Calculated properties

r²SCAN+U gives Ba2Fe3F10 (P21/c) an elastic modulus c44 of 29.1 GPa, an elastic modulus c55 of 22.4 GPa, an elastic modulus c66 of 31.1 GPa, an elastic modulus c15 of -4.3 GPa, an elastic modulus c25 of -2.6 GPa and an elastic modulus c35 of -8.1 GPa.

r²SCAN+rVV10 predicts that C20H28CuNa2O26 (C2/m) has a total magnetic moment per atom of 0.01 μB per atom.

r2SCAN gives ScRu2Bi (Fm-3m) a mean atomic volume of 16.9 Å^3/atom.

HSE06 gives C8H8N2O4 (P-1) a calculated minimum vertical gap between the valence and conduction bands of 3.02 eV and a calculated fundamental gap including spin–orbit effects of 3.01 eV.

r²SCAN+rVV10 gives Bi3SbSe3 (P21/m) a mean atomic volume of 32.0 Å^3/atom.

r2SCAN gives Ag4Zn4Al (I4/mmm) a Fermi-level density of states of 0.20 per eV per atom.

MACE-MPA-0 (machine-learned potential) predicts that Hf2TaNbCr8 (P-4m2) ((1+1) SL) has a GH of 70.78 GPa, a Young's modulus E in the Hill approximation of 190.2 GPa, a ν (Hill average) of 0.344, a polycrystalline P-wave velocity of 5.467 km s⁻¹, a polycrystalline shear wave velocity of 2.667 km s⁻¹ and a Debye temperature (elastic) of 365.3 K.

r²SCAN+rVV10 predicts that C18H14N4O6Zn (P-1) has an energy above hull (E_hull) of 294 meV per atom, a cohesive energy Ec of 5.10 eV/atom and a calculated density of 1.87 g/cm3.

r2SCAN gives Ra2ZnF6 (I4/mmm) an EFG tensor eigenvalue Vzz for Ra of 0.72 ×10²¹ V/m², a Ra quadrupolar asymmetry parameter ηQ of 0.00, an EFG tensor eigenvalue Vzz for Zn of -6.81 ×10²¹ V/m², a Zn quadrupolar asymmetry parameter ηQ of 0.00, a magnitude of e²qQ/h at the Zn site of 20.1 MHz and a Zn NQR frequency ν_NQR (highest line) of 6.03 MHz.

r²SCAN+rVV10 gives La4CuAu2Sb8 (I-42m) a (ρλ)_max (worst transport axis) of 51.0 ×10⁻¹⁶ Ω m².

r²SCAN+rVV10 gives In5Bi2Te (Cm) an In 5s PDOS at EF (states/eV/In atom) of 0.14, an In 5p PDOS at EF (states/eV/In atom) of 0.28, a Bi 6s PDOS at EF (states/eV/Bi atom) of 0.044, a Bi 6p PDOS at EF (states/eV/Bi atom) of 0.47, a Te 5s PDOS at EF (states/eV/Te atom) of 0.031 and a Te 5p PDOS at EF (states/eV/Te atom) of 0.21.

r²SCAN+rVV10 predicts that cubic Co2FeAl(111) on top of orthorhombic RuAl2(001) (remark: this method failed a lab check: work of separation) has a work of separation per unit area of 3.60 J/m2.

HSE06 predicts that a neutral vacancy on the palladium sublattice (next to 4 Ag and 8 Pd) in Pd6NiAg (P4/mmm) (supercell size: 32 atoms, reference: pure elements) (remark: doubtful: it includes the strain energy of another functional's geometry) has a formation energy of 0.38 eV.

r²SCAN+rVV10 with HSE06 band edges predicts that a vacancy on the germanium sublattice in orthorhombic GeS (Pnma) has a no. of unpaired electrons for defect charge 0 of 0.00, a no. of unpaired electrons for defect charge -1 of 1 and a no. of unpaired electrons for defect charge -2 of 0.00.

r²SCAN+rVV10 gives C12H26Br2CaN6O8 (P-1) a valence-band separation Ev1 − Ev2 of 0.07 eV.

r²SCAN+rVV10 predicts that GaSbO3 (R-3) has an elastic modulus c15 of -4.3 GPa.

r2SCAN gives Sr2Ca3Ga5Si5 (P-6m2) a Sr 4d PDOS at EF (states/eV/Sr atom) of 0.71, a Ca 3d PDOS at EF (states/eV/Ca atom) of 0.50, a Ga 4s PDOS at EF (states/eV/Ga atom) of 0.033, a Ga 4p PDOS at EF (states/eV/Ga atom) of 0.29 and a Si 3p PDOS at EF (states/eV/Si atom) of 0.18.

PBEsol predicts that KPtO6I (P312) (remark: without LO-TO splitting) has an ω_max(Γ) of 647 1/cm.

r2SCAN predicts that Li2BaGeTe4 (I-42m) has a calculated band gap of 0.54 eV.

r²SCAN+SOC gives SrCuSbOSe2 (P21/m) (remark: The undoped crystal's own electrons and holes change the coefficient by 10 μV/K or more up to 10¹⁸ per cm³ at 900 K, and the second set's often at heavier doping and lower temperature too. Those values hang on the gap, and on giving electrons and holes the same relaxation time. r2SCAN usually makes a gap too narrow. HSE06 gives these bands a gap of 1.78 eV) an intrinsic Seebeck coefficient at 600 K with DOS scattering of -1025 uV/K and an intrinsic Seebeck coefficient at 900 K with DOS scattering of -690 uV/K.

r²SCAN+U predicts that K2AgCoF6 (Immm) has an energy above hull (E_hull) of 12 meV per atom.

r2SCAN predicts that GdY3Ni4 (Pm) has an electron occupation of the 5d subshell per gadolinium atom of 2.3, a mean energy of the filled gadolinium 5d states measured from the Fermi level of -2.04 eV, an electron occupation of the 4f subshell per gadolinium atom of 7.0, a mean energy of the filled gadolinium 4f states measured from the Fermi level of -5.09 eV, an electron occupation of the 4d subshell per yttrium atom of 2.1 and a mean energy of the filled yttrium 4d states measured from the Fermi level of -1.99 eV.

r2SCAN predicts that Ga5AlN4As2 (P3m1) has an electronic DOS in a window of about ±0.4 eV centered on the Fermi energy of 0.209 states/eV per atom.

r²SCAN+rVV10 predicts that cubic ThTe(110) on top of cubic Na2O(110) has a minimum distance across the interface d_min of 2.24 Å and an interface dipole of 1.59 eV.

r2SCAN predicts that Ag5F (P-3m1) has a shear modulus of 26 GPa and a Young modulus of 73 GPa.

derived from HSE06, and from the study of self-trapping (r²SCAN, with the carrier's self-interaction removed), with any spin-orbit correction gives Cs4NaSnWO3F9 (Pm) a calculated energy gap, corrected for any spin-orbit coupling, minus the depth of the self-trapped electron state below the CBM of 1.79 eV.

r2SCAN gives Fr3Ag2F6 (I4/mmm) a magnitude of the spin contribution to the silver magnetic moment in the presence of SOC of 0.17 Bohr magnetons.

r2SCAN predicts that the CoNi(100) surface (Pmma) has a γ_surf of 2.28 J/m2.

As measured, SrGeO3 (Pm-3m) has a bulk modulus of 203 GPa (powder, synchrotron X-ray diffraction at 22-55 GPa). r2SCAN predicts that SrGeO3 (P212121) has a dE_g/dP of 37.1 meV/GPa, a calculated band gap volume deformation potential of -2.17 eV, a calculated slope of the minimum direct gap vs. ln(V/V0) of -1.71 eV and a bulk modulus −V(∂P/∂V) of 58.5 GPa.

HSE06+SOC predicts that the junction between GaP0.3125Sb0.6875 and Zn0.5Cd0.125Mg0.375Se (substrate: InP(110)) has an Ev(first layer) - Ev(second layer) of 1.786 eV, a calculated Eg(first layer) of 0.833 eV and a calculated Eg(second layer) of 2.422 eV.

r²SCAN+rVV10 predicts that CaUBr6 (C2/c) has an average atomic basin volume of calcium from Bader analysis of 13.6 Å³, an average atomic basin volume of uranium from Bader analysis of 20.0 Å³ and an average atomic basin volume of bromine from Bader analysis of 40.7 Å³.

r²SCAN+rVV10 predicts that C2H5LiO2 (Pbca) has an electron effective mass along [010] of 1.2 m_0 and an electron effective mass along [100] of 4.5 m_0.